Task: estimate the DFT (r2SCAN) result for HfRhPdZn [No. 119].
Answer: unscreened Drude plasma frequency ħω_p 5.00 eV, minimum unscreened ħω_p over polarizations 2.88 eV, lowest plasmon excitation energy 14.27 eV, fraction of incident sunlight absorbed by an opaque specimen 43 %, T_vis of a 10 nm film 27 % and width of the photon-energy range with hyperbolic dispersion 0.24 eV

Task: estimate the r2SCAN+rVV10 result for Cd replacing Fe (Cd_Fe) in D019 Fe3Sn [No. 194] (1/18 substitution).
Answer: density of states N(E) averaged over approximately EF ± 0.4 eV 0.535 states/eV per atom, electron spin polarization in an energy window around EF -34.05 %, net spin magnetic moment per cell 45.51 Bohr magnetons and highest spin magnetic moment among all atomic sites 2.829 Bohr magnetons

Q: What does r2SCAN0 give for alpha-BaZn2As2 (single point on the r2SCAN geometry)?
A: The calculated smallest direct gap is 1.59 eV.

Q: What does hybrid DFT (HSE06) give for α-YSF (100) [No. 129] (14.9-Å-thick slab)?
A: The calculated Eg^dir is 2.624 eV.

Task: estimate the r2SCAN+rVV10 result for C18H16N2S2 [No. 14].
Answer: volume per atom 9.6 Å³ per atom

Q: What does r2SCAN+rVV10 give for Pm-3m YPt3(100) on Cmcm Sr3Sn2O7(100)?
A: The closest atomic contact across the interface is 2.26 Å and the dipole potential step across the interface is 2.62 eV.

Q: What does HSE06 with spin–orbit coupling give for negative charge carriers (e⁻) in Tl2TeCl6 [No. 225]?
A: The Seebeck coefficient S at T = 900 K and doping concentration 1e+18 cm⁻³ is -696 μV K⁻¹, the Seebeck coefficient S at T = 900 K and doping concentration 1e+19 cm⁻³ is -498 μV K⁻¹, the Seebeck coefficient S at T = 900 K and doping concentration 1e+20 cm⁻³ is -301 μV K⁻¹ and the Seebeck coefficient S at T = 900 K and doping concentration 1e+21 cm⁻³ is -115 μV K⁻¹.

Q: What does LAK give for Bi2O2Se [No. 139] (+1.5% axial strain in the [100] direction) (remark: doubtful: the result may have an error that comes from the set-up or the analysis)?
A: The CBM effective mass is 0.19 mₑ.
Experimentally, unstrained Bi2O2Se (I4/mmm) has an electron mass of 0.37 m_e (along c).

Task: estimate the r2SCAN with spin–orbit coupling result for CuFeCr2O7 [No. 1].
Answer: Cu orbital moment for magnetization along [0.98 1 −0.89] 0.028 Bohr magnetons, Fe orbital moment for magnetization along [0.98 1 −0.89] 0.020 Bohr magnetons, Cu orbital moment for magnetization along [0.66 0.68 1] 0.042 Bohr magnetons and Fe orbital moment for magnetization along [0.66 0.68 1] 0.019 Bohr magnetons

Q: What does GLLB-SC give for HfZr2Se6 [No. 162] (P-31m ordered phase, 67% dissimilar pairs)?
A: The calculated band gap is 1.10 eV.

Task: estimate the DFT (r2SCAN) result for Ni3As [No. 82].
Answer: elastic shear modulus 44 GPa and Young's modulus E 123 GPa

Q: What does DFT (r2SCAN) give for SnTe3 (001) [No. 129]?
A: The surface formation energy is 0.10 J/m2.

Q: What does DFT (r2SCAN) give for α-V3S?
A: The mean V Bader volume is 11.3 Å³ and the mean S Bader volume is 15.9 Å³.

Q: What does hybrid DFT (HSE06) give for K3Li3MgBr8 [No. 166]?
A: The calculated smallest direct gap is 5.46 eV, the calculated band gap with SOC is 5.27 eV and the calculated lowest direct bandgap including spin-orbit interaction is 5.27 eV.

Task: estimate the DFT (r2SCAN) result for LaY4 [No. 65].
Answer: maximum local spin magnetic moment μ_spin within a sphere 0.21 Bohr magnetons

Task: estimate the r2SCAN+rVV10 result for BaRhAuBi2 [P21/m].
Answer: width of the photon-energy range with hyperbolic dispersion 0.00 eV and average interband dielectric loss factor ε″ over the 800–2500 nm band 29

Task: estimate the DFT (r2SCAN) result for Ba2Ir5B4 [Fmmm].
Answer: C44 92.0 GPa, C55 90.3 GPa and C66 88.5 GPa

Q: What does DFT (r2SCAN) give for X2-Er2SiO5?
A: The rms vibrational amplitude of erbium along a single axis at T = 298 K is 0.067 Å, the rms vibrational amplitude of silicon along a single axis at T = 298 K is 0.063 Å and the rms vibrational amplitude of oxygen along a single axis at T = 298 K is 0.086 Å.

Q: What does DFT (r2SCAN) give for Ba2Cu5Ga4 [No. 69]?
A: The magnitude of CQ(Ga) is 25.3 MHz and the highest-frequency Ga NQR line is 12.8 MHz.

Q: What does DFT (PBEsol) give for Fe2Co2PtNi [No. 183] (superlattice period 1 + 1) (remark: doubtful)?
A: The MAE (positive for easy axis) is -0.644 meV/atom and the volumetric magnetocrystalline anisotropy Kmc (positive for easy axis, negative for easy plane) is -8.926 MJ/m³.

Task: estimate the r2SCAN with HSE06 band edges result for vanadium replacing Zn in Zn2OS [No. 122] (at the allowed chemical potentials that minimize its formation energy).
Answer: energy of formation for net charge 0 with the electron chemical potential at the VBM 1.96 eV

Q: What does DFT (PBEsol) give for PbCa2CuSi2O8 [P-3m1]?
A: The optical reflectivity at a wavelength of 589 nm is 13.19 %, the RI at 589 nm is 2.127, the optical extinction coefficient at a wavelength of 589 nm is 0.149, the RI at 193 nm is 2.277 and the optical extinction coefficient at a wavelength of 193 nm is 1.375.

Q: What does DFT (r2SCAN) give for IrAuIn4 [P4/mmm]?
A: The In 5p PDOS per atom integrated over occupied states is 1.9 and the band center ε_5p − EF of occupied In states is -3.57 eV.

Q: What does DFT (r2SCAN) give for Y3AgIn3Ge2 [No. 189]?
A: The spectral reflectance R(λ) at 450 nm is 57 %, the spectral reflectance R(λ) at 550 nm is 53 %, the spectral reflectance R(λ) at 633 nm is 52 % and the spectral reflectance R(λ) at 650 nm is 52 %.

Task: estimate the PBEsol with spin–orbit coupling result for Ba2PtCu [No. 160].
Answer: median phonon energy weighted by contribution to the resistivity at 77 K 7.5 meV

Task: estimate the DFT (r2SCAN) result for the (021) surface of Ni4H3 [Cmmm].
Answer: work function Φ 5.20 eV

Q: What does r2SCAN+rVV10 give for Y2SnSe [No. 141]?
A: The real relative permittivity (n² − k²) at 633 nm is 5.3 and the imaginary part of the dielectric function at 633 nm is 12.

Task: estimate the DFT (r2SCAN) result for ReMnGe2 [No. 194] (remark: the magnetic order is undecided).
Answer: largest atom-resolved magnetic moment 3.13 Bohr magnetons, Js 0.57 T, Fermi-level spin polarization magnitude 34 % and energy by which FM order is favored over the best competing order 4 meV per magnetic atom

Task: estimate the r2SCAN+rVV10 result for a self-localized hole in Ba4Bi2O [No. 107] (remark: no self-trapped carrier was found).
Answer: E_trap 0.00 eV

Task: estimate the DFT (r2SCAN) result for a random alloy of TiVGeC [P63/mmc].
Answer: mixing energy per atom (ΔE_mix) 10.8 meV/atom, regular-solution interaction parameter 0.086 eV per shared site, mass per unit volume 6.11 g cm⁻³ and relative volume deviation from Vegard's law -0.3 %

Task: estimate the MACE-MPA-0+D3(BJ) (machine-learned potential) result for Cd3ZnS3Te [Pm] (+1% biaxial strain in the (010) plane, other dimensions held) (remark: without LO-TO splitting).
Answer: highest-frequency Γ mode without LO–TO splitting 274 cm⁻¹

Task: estimate the r2SCAN+rVV10 result for BiScTe3 [R3m] (at 300 K).
Answer: median group velocity of heat-carrying phonons along the direction of lowest thermal conductivity 1.1 km s⁻¹ and median lifetime of phonons carrying heat along the worst-conducting direction 87 ps